First-principles data

Compound & Symmetry & Case & Method & Remark & Result & experiment \\
\hline
Mg$_{8}$CuAg$_{2}$ & C2/m, no. 12 & - & DFT (r2SCAN) & - & ρλ along the worst axis 16.9 ×10⁻¹⁶ Ω m² & - \\
YNi$_{2}$B$_{2}$ & Fddd, no. 70 & uniaxial [001] strain of +2%, laterally clamped & hybrid DFT (HSE06) & - & theoretical band gap 0.00 eV & - \\
Ca$_{3}$Mg$_{2}$In$_{9}$ & Immm, no. 71 & - & DFT (r2SCAN) & - & reflectance at a wavelength of 450 nm 70 %; reflectance at a wavelength of 550 nm 67 %; reflectance at a wavelength of 633 nm 64 %; reflectance at a wavelength of 650 nm 63 % & - \\
Co$_{3}$AgAu$_{2}$Sb$_{6}$ & R$\bar{3}$, no. 148 & - & DFT (PBEsol) & - & volume per atom 19.4 Å3/atom & - \\
YAB (YAB) & - & - & DFT (r2SCAN) & - & bulk modulus K 205 GPa & - \\
Nb$_{3}$S & C2, no. 5 & $\mathrm{Ta_{Nb}}$ (4-fold site), 1/24 substitution & r²SCAN+SOC & - & N(E) within ~0.4 eV of E$_{F}$ 0.577 states/eV per atom & - \\
Ni$_{5}$Pt$_{3}$Al$_{2}$ & Pm, no. 6 & - & EAM (force field) & - & bulk modulus K 157 GPa & - \\
Bi$_{4}$O$_{7}$ & P$\bar{1}$, no. 2 & - & r²SCAN shifted to the HSE06 gap & - & theoretical absorption onset energy minus bandgap 0.22 eV; energy at which direct absorption first reaches 10 per micrometre 2.98 eV; α at 589 nm (direct transitions only) 0.00 per μm; theoretical maximum power conversion efficiency of a 0.5 μm thick solar cell from direct absorption 12.5 % & - \\
Sr$_{3}$GdRhO$_{6}$ & R$\bar{3}$c, no. 167 & - & DFT (r2SCAN) & - & average on-site IFC (Sr) 116 N/m; average on-site IFC (Gd) 280 N/m; average on-site IFC (Rh) 476 N/m; average on-site IFC (O) 150 N/m & - \\
Ca$_{2}$Rh$_{5}$AgB$_{2}$ & P4/mbm, no. 127 & - & DFT (r2SCAN) & - & free-carrier plasma energy without interband screening 4.34 eV; minimum Drude plasma frequency over polarization directions 2.92 eV; lowest-energy plasmon 6.16 eV; fraction of incident sunlight absorbed by an opaque specimen 42 %; luminous transmittance of a 10 nm thick film 26 %; spectral width of the indefinite-permittivity range 0.00 eV & - \\
CuAg2Zn & Imm2 & - & DFT (r2SCAN) & - & interband imaginary permittivity ε″ at 3 eV 3.6; interband imaginary permittivity ε″ at 5 eV 4.0 & - \\
Fe$_{2}$B$_{2}$O$_{5}$ (iron pyroborate) & P1, no. 1 & - & r²SCAN+U & - & NN B–O separation 1.35 angstrom; NN Fe–O separation 1.95 angstrom & - \\
IrAsTe & Pmn2$_{1}$, no. 31 & - & DFT (r2SCAN) & without LO-TO splitting & maximum zone-center phonon frequency (no LO-TO splitting) 269 cm^-1 & - \\
α-mercuric iodide (114) surface & P4$_{2}$/nmc, no. 137 & outermost layer a half-occupied layer of I, subsurface a half-occupied layer of Hg, a half-occupied layer of I and I, from the bulk band edges & r²SCAN+rVV10 & - & surface ionisation energy 6.37 eV & - \\
Ruddlesden-Popper strontium orthotitanate & - & - & HSEsol & - & a-axis lattice constant 3.849 angstrom; lattice parameter c 12.436 angstrom & a = 3.884, c = 12.589 Å (295 K, powder XRD) \\
Sr$_{4}$Sn$_{5}$Ge$_{2}$ & P2/m, no. 10 & - & DFT (r2SCAN) & - & ⟨q$_{Bader}$⟩(Sr) 1.36 e; ⟨q$_{Bader}$⟩(Sn) -0.71 e; ⟨q$_{Bader}$⟩(Ge) -0.93 e & - \\
ordered Sn$_{0.125}$Si$_{0.875}$ & P3m1, no. 156 & - & AM05 & - & theoretical band gap 0.00 eV & - \\
Th$_{2}$S$_{5}$ & Pbcn, no. 60 & $\mathrm{P_{S}}$, Wyckoff 8d, x = 0.1, y = 0.4, z = 0.15, optimal growth conditions for forming this defect & r²SCAN with HSE06 band edges & - & E$_{form}$ (E$_{F}$ at midgap) 1.60 eV & - \\
LaFeGa$_{2}$ & Cmmm, no. 65 & - & DFT (r2SCAN) & - & La-5d N(E$_{F}$) per eV per La atom 0.49; La-4f N(E$_{F}$) per eV per La atom 0.045; Fe-3d N(E$_{F}$) per eV per Fe atom 0.41; Ga-4s N(E$_{F}$) per eV per Ga atom 0.017; Ga-4p N(E$_{F}$) per eV per Ga atom 0.19 & - \\
Ni$_{2}$ScAsO$_{6}$ & R3, no. 146 & - & r²SCAN+U & - & magnitude of the As quadrupole coupling constant 6.78 MHz; highest zero-field quadrupole resonance frequency of the As nuclei 3.39 MHz & - \\
LaAgAu$_{4}$Ga$_{2}$ & R$\bar{3}$m, no. 166 & - & DFT (r2SCAN) & - & volume per atom 20.1 Å3/atom & - \\
ScTl & P4/mmm & - & DFT (r2SCAN) & - & density of states at the Fermi level 0.59 per eV per atom & - \\
Cu$_{4}$ZrTe$_{4}$ & I$\bar{4}$2m, no. 121 & - & r²SCAN+rVV10 & - & bulk modulus K 60 GPa & - \\
Gd$_{2}$HfB$_{4}$ (001) surface & C2/m, no. 12 & - & DFT (r2SCAN) & - & r2SCAN E$_{ads}$(N$_{2}$, molecular) -1.59 eV & - \\
CaYSeS & R3m, no. 160 & - & DFT (PBEsol) & - & volume per atom 22.5 Å3/atom & - \\
La$_{5}$Pt$_{4}$AuAl$_{15}$ & I4mm, no. 107 & - & DFT (r2SCAN) & - & L* 79; CIELAB a* 3; CIELAB yellow-blue coordinate b* 4; CIE 1976 a,b chroma 5 & - \\
Ba$_{2}$MgB$_{6}$O$_{12}$ & R$\bar{3}$, no. 148 & valence-band holes & HSE06 with spin–orbit coupling & - & Seebeck coefficient at 600 K and a carrier concentration of 1e+18 cm⁻³ 770 μV K⁻¹; Seebeck coefficient at 600 K and a carrier concentration of 1e+19 cm⁻³ 572 μV K⁻¹; Seebeck coefficient at 600 K and a carrier concentration of 1e+20 cm⁻³ 373 μV K⁻¹; Seebeck coefficient at 600 K and a carrier concentration of 1e+21 cm⁻³ 171 μV K⁻¹ & - \\
WSiC2 & P63/mmc & - & DFT (r2SCAN) & - & volume per atom 9.2 Å3/atom & - \\
K3Bi3US8 & R-3m, No. 166 & - & r²SCAN+rVV10 & - & ⟨q$_{Bader}$⟩(K) 0.82 e; ⟨q$_{Bader}$⟩(Bi) 1.39 e; ⟨q$_{Bader}$⟩(U) 2.10 e; ⟨q$_{Bader}$⟩(S) -1.09 e & - \\
AlN/monolayer WSe$_{2}$ interface & - & - & dielectric-dependent PBE0 & a learned potential made the glass; this method failed its lab check & theoretical E$_{g}$ of the dielectric 3.638 eV & - \\
Ag$_{5}$Te$_{2}$Se$_{2}$ & C2/m, no. 12 & - & r²SCAN+rVV10 & - & V$_{zz}$(Te) 48.0 ×10²¹ V/m²; asymmetry parameter η of the Te EFG tensor 0.08; V$_{zz}$(Se) 14.1 ×10²¹ V/m²; asymmetry parameter η of the Se EFG tensor 0.06 & - \\
BaCuPuTe$_{4}$ & P2$_{1}$/m, no. 11 & - & r²SCAN+rVV10 & - & Ba-5d N(E$_{F}$) per eV per Ba atom 0.051; Cu-3d N(E$_{F}$) per eV per Cu atom 0.21; Pu-6d N(E$_{F}$) per eV per Pu atom 0.073; Pu-5f N(E$_{F}$) per eV per Pu atom 1.24; Te-5s N(E$_{F}$) per eV per Te atom 0.008; Te-5p N(E$_{F}$) per eV per Te atom 0.29 & - \\